compound, space group, case, functional, remark, result, experiment
HfGe2O6, C2/c, Al on Hf's site, r2SCAN with HSE06 band edges, -, unpaired-spin count for q = +1 0.00; unpaired-spin count for q = 0 1; unpaired-spin count for q = -1 0.00, -
Mo₂VCsO₈, P-3m1, -, r2SCAN+U, -, net magnetization 0.00 Bohr magnetons per atom, -
GaHfTe, P4/nmm, -, r2SCAN, -, CIELAB lightness 66; a* -1; b* value -6; chroma (C*_ab) 6, -
Au₂PdGe₄, P2/m, -, r2SCAN, -, absorptive part of the interband relative permittivity at 0.5 eV 66; absorptive part of the interband relative permittivity at 0.75 eV 57; absorptive part of the interband relative permittivity at 1 eV 40; absorptive part of the interband relative permittivity at 1.25 eV 33; absorptive part of the interband relative permittivity at 1.5 eV 33; absorptive part of the interband relative permittivity at 2 eV 25, -
TaLiF₆, R-3, sulfur substitutional on fluorine, r2SCAN with HSE06 band edges, further charges may be stable, "E_ZPL (hole capture, initial charge -1) 5.65 eV; relaxation energy for hole capture in charge state -1 1.45 eV; average vibrational quantum for hole capture by a center of charge -1 55 meV; lower limit on the Huang–Rhys factor for hole capture by a center of charge -1 26.4; emission peak energy for radiative hole capture in charge state -1 4.20 eV", -
Ca4MgSi2N6, Fddd, "Si vacancy, in the growth that favours it most", r2SCAN with HSE06 band edges, -, formation energy at the VBM for charge state +2 1.19 eV; formation energy at the VBM for charge state +1 2.40 eV; formation energy at the VBM for charge state 0 3.98 eV; formation energy at the VBM for charge state -1 5.92 eV; formation energy at the VBM for charge state -2 8.03 eV; formation energy at the VBM for charge state -3 10.22 eV, -
CdHg5S2Se4, P1, -1% biaxial strain in the (001) plane, PBEsol, without LO-TO splitting, highest Γ-point phonon frequency 269 cm^-1, -
melilite-type Be₂La₂GeO₇, -, valence-band holes, r2SCAN+SOC, -, Seebeck coefficient S at T = 600 K and doping concentration 1e+18 cm⁻³ 700 μV/K; Seebeck coefficient S at T = 600 K and doping concentration 1e+19 cm⁻³ 502 μV/K; Seebeck coefficient S at T = 600 K and doping concentration 1e+20 cm⁻³ 306 μV/K; Seebeck coefficient S at T = 600 K and doping concentration 1e+21 cm⁻³ 124 μV/K, -
KAs₄O₆Cl, P6/mmm, negative charge carriers (e⁻), r2SCAN+SOC, -, Seebeck coefficient S at T = 600 K and doping concentration 1e+18 cm⁻³ -702 μV/K; Seebeck coefficient S at T = 600 K and doping concentration 1e+19 cm⁻³ -504 μV/K; Seebeck coefficient S at T = 600 K and doping concentration 1e+20 cm⁻³ -310 μV/K; Seebeck coefficient S at T = 600 K and doping concentration 1e+21 cm⁻³ -141 μV/K, -
MgTi₃, Pm-3m, -, PBEsol, without LO-TO splitting, highest Γ-point phonon frequency 309 cm^-1, -
FeHfB₂, Pnma, -, r2SCAN, -, N(E_F) 0.30 per eV per atom, -
ZnCdTe₂, R3m, antisite tellurium on the cadmium sublattice, r2SCAN+rVV10 with HSE06 band edges, -, charge-state transition level (-1/-2) referenced to the VBM 1.23 eV; charge-state transition level (-1/-2) under the CBM 0.46 eV, -
Li2PuSnBr8, P-1, -, r2SCAN+rVV10, -, energy above the convex hull 80 meV atom⁻¹; cohesive energy (E_coh) 3.27 eV/atom; mass per unit volume 4.57 g cm⁻³; ΔE_f with SOC -1.412 eV/atom, -
GaAgSeTe, Cc, -, r2SCAN+D3(BJ), doubtful: it includes the strain energy of another functional's geometry, formation energy -0.41 eV/atom, -
GaNi₂GeO₆, R3, -, r2SCAN+U, -, mass per unit volume 6.23 g cm⁻³, -
AgTi₂, Cmmm, -, v2-sregTM, -, average DOS within approximately ±0.4 eV of the Fermi level 1.293 states/eV per atom; spin polarization ratio near the Fermi energy 8.04 %; largest atomic spin magnetic moment 0.687 μB, -
ThK₂Si₃O₉, P6₃/m, -, r2SCAN, -, average Bader volume of K 21.5 Å³; average Bader volume of Th 18.4 Å³; average Bader volume of Si 2.8 Å³; average Bader volume of O 18.3 Å³, -
Rh₆Hf₂C, Fm-3m, -, r2SCAN, -, min. optical phonon freq. at Γ (imag. as negative) 94.93 cm^-1, -
SnAg₆, R-3m, -, LAK, doubtful: it includes the strain energy of another functional's geometry, formation energy 0.12 eV/atom, -
MoWZr₂S₈, Pmm2, "selenium substitutional on sulfur (next to 2 Mo and 1 Zr), 1 in every 16 substituted", r2SCAN+D3(BJ), -, a-axis lattice constant 3.340 angstrom; length of lattice vector b 12.29 angstrom; c 5.909 angstrom; average nearest-neighbor distance at the 3-coordinate dopant site 2.616 angstrom; change in average atomic volume 0.996 %, -
CoPdO₂ delafossite, -, -0.75% [1-100] uniaxial strain, r2SCAN, without LO-TO splitting, highest Γ-point phonon frequency 715 cm^-1, "unstrained CoPdO2 (delafossite, R-3m): highest zone-centre phonon 730 cm⁻¹ (single crystal)"
PtFe₃, R-3m, "silver substitutional on platinum, 1 in every 8 substituted", r2SCAN, -, substitution energy E_sub 1.82 eV, -
Ti₈Cd₄N₇, R-3m, -, r2SCAN, -, modulus of rigidity (G) 85 GPa; Young's modulus E 214 GPa, -
MoO2, Fm-3m, at 300 K, r2SCAN+U, -, median mean free path (MFP) of heat-conducting phonons 69 nm; median group velocity v_g of the heat carriers 5.1 km/s; median lifetime of the phonons responsible for heat conduction 13 ps, -